How well do first-principles methods describe GdPd (Cmcm)?

### Formation energy
| source | value | notes |
|---|---|---|
| r²SCAN0 | -0.92 eV/atom | calculated |
| PBEsol | -0.85 eV/atom | calculated |
| MACE-MPA-0 (a learned potential that was trained on PBE), at its own relaxed structure and not DFT's | -0.883 eV/atom | calculated |
| PBE0 | -0.931 eV/atom | calculated |
| PBE+D3 | -0.844 eV/atom | calculated |
| optB88-vdW | -0.928 eV/atom | calculated |
| LDA | -0.863 eV/atom | calculated |
| PBE | -0.869 eV/atom | calculated |
| r²SCAN+D4 | -0.843 eV/atom | calculated |
| r2SCAN | -0.85 eV/atom | calculated |
| vdW-DF2 | -0.981 eV/atom | calculated |
| LAK | -0.736 eV/atom | calculated |
| BEEF-vdW, with its ensemble's spread | -0.864 eV/atom | calculated |
| HSE06 | -0.926 eV/atom | calculated |
| experiment | -165 kJ/mol, or -0.856 eV per atom | formation enthalpy, by direct synthesis calorimetry |
| experiment | -165.2 kJ/mol, or -0.8561 eV/atom | formation enthalpy, powder, direct synthesis calorimetry |

### Volume
| source | value | notes |
|---|---|---|
| PBEsol | 22.04 Å³/atom | calculated |
| optB86b-vdW | 22.52 Å³/atom | calculated |
| vdW-DF2 | 25.3 Å³/atom | calculated |
| r²SCAN+rVV10 | 22.47 Å³/atom | calculated |
| r2SCAN | 22.85 Å³/atom | calculated |
| BLYP | 24.48 Å³/atom | calculated |
| PBE0 | 23.2 Å³/atom | calculated |
| LDA | 21.27 Å³/atom | calculated |
| vdW-DF3-opt2 | 22.56 Å³/atom | calculated |
| r²SCAN+D4 | 22.64 Å³/atom | calculated |
| PBE | 23.25 Å³/atom | calculated |
| LAK | 24.36 Å³/atom | calculated |
| HSE06 | 23.14 Å³/atom | calculated |
| r²SCAN0 | 22.98 Å³/atom | calculated |
| experiment | 22.41 Å³/atom | diffraction |